Experimental results

Q: What cell volume V has been measured for Cs2LiNdB2O6 (Pbcm, 48 atoms per cell, 296 K, diffraction)?
A: 742.4 Å³.

Task: give the experimental result for LiMnO4(H2O)3 (H4_18 type, P63mc, 30 atoms per cell).
Answer: cell volume V 284.5 Å³

Q: What cell volume V has been measured for Ba3NbGa3(SiO7)2 (P321, Z = 1, single crystal, 296 K, single-crystal X-ray diffraction)?
A: 325.9 Å³.

Q: What cell volume V has been measured for Ba2ZnO2Cl2 (I4/mmm, Z = 2, 295 K, powder X-ray diffraction)?
A: 289.4 Å³.

Q: What cell volume V has been measured for MgHg (B2, Pm-3m, Z = 1)?
A: 40.99 Å³.

Q: What cell volume V has been measured for CsVCl3 (hexagonal, CsNiCl3 type, P63/mmc, 10 atoms per cell)?
A: 273 Å³.

Task: give the experimental result for C5H6ON3Cl (P21/c, 64 atoms per cell, 100 K, diffraction).
Answer: cell volume V 666.4 Å³

Task: give the experimental result for NbH2 (CaF2 type, Fm-3m, 12 atoms per cell).
Answer: cell volume V 94.94 Å³

Task: give the experimental result for Mn2VAl (L2_1, Fm-3m, 16 atoms per cell).
Answer: cell volume V 205.1 Å³

Task: give the experimental result for CeCoGe (P4/nmm, Z = 2, diffraction).
Answer: cell volume V 119.4 Å³

Q: What cell volume V has been measured for HgS (cinnabar, P3121, 6 atoms per cell)?
A: 141.8 Å³.

Q: What cell volume V has been measured for H4C6S2IN (P212121, 56 atoms per cell, 295 K, diffraction)?
A: 820.2 Å³.

Task: give the experimental result for PbSb2O6 (hexagonal, P-31m, 9 atoms per cell, X-ray diffraction).
Answer: cell volume V 130.7 Å³

Q: What cell volume V has been measured for LiMnO2 (Pmmn, Z = 2, diffraction)?
A: 73.88 Å³.

Task: give the experimental result for Hg2C2N2O (Pnma, Z = 4, diffraction).
Answer: cell volume V 523.4 Å³

Q: What cell volume V has been measured for LuNiGe2 (Immm, 32 atoms per cell, single crystal, 295 K, single-crystal X-ray diffraction)?
A: 542.3 Å³.

Task: give the experimental result for AgH5C4N2 (P21/c, Z = 4, 293 K, diffraction).
Answer: cell volume V 511.7 Å³

Q: What cell volume V has been measured for HoSiIr (Pnma, Z = 4, diffraction)?
A: 210.4 Å³.

Q: What cell volume V has been measured for HfNiSn (F-43m, 12 atoms per cell, diffraction)?
A: 225.2 Å³.

Task: give the experimental result for YbZn (Pm-3m, 2 atoms per cell, diffraction).
Answer: cell volume V 47.79 Å³

Q: What cell volume V has been measured for C7H6N4S3 (P21, Z = 2, 100 K, diffraction)?
A: 459.6 Å³.

Task: give the experimental result for Be2SiO4 (S1_3 type, R-3, hexagonal axes, 126 atoms per cell).
Answer: cell volume V 1108 Å³

Q: What cell volume V has been measured for CuPH5O5 (P212121, Z = 4, 193 K, diffraction)?
A: 441.7 Å³.

Task: give the experimental result for Cs2NaLaCl6 (elpasolite (cubic K2NaAlF6 type), Fm-3m, 40 atoms per cell, powder X-ray diffraction).
Answer: cell volume V 1328 Å³

Q: What cell volume V has been measured for SiH9C3Cl (P21/m, Z = 2, 157 K, diffraction)?
A: 328.2 Å³.

Task: give the experimental result for WTe2 (orthorhombic Td, Pmn21, 12 atoms per cell, earlier experimental lattice parameter).
Answer: cell volume V 309.1 Å³

Q: What cell volume V has been measured for Fe2O3 (hematite, corundum type, R-3c, hexagonal axes, 30 atoms per cell)?
A: 300.4 Å³.

Q: What cell volume V has been measured for Ca3VN3 (Cmcm, Z = 4, diffraction)?
A: 449.1 Å³.

Q: What cell volume V has been measured for WOBr4 (I4, Z = 2)?
A: 318.9 Å³.

Task: give the experimental result for ZnF2 (P42/mnm, Z = 2, 296 K).
Answer: cell volume V 69.32 Å³

Q: What cell volume V has been measured for LaOFeAs (P4/nmm, 8 atoms per cell, 300 K)?
A: 142.2 Å³.

Task: give the experimental result for In4SnSe4 (Pa-3, Z = 8).
Answer: cell volume V 2044 Å³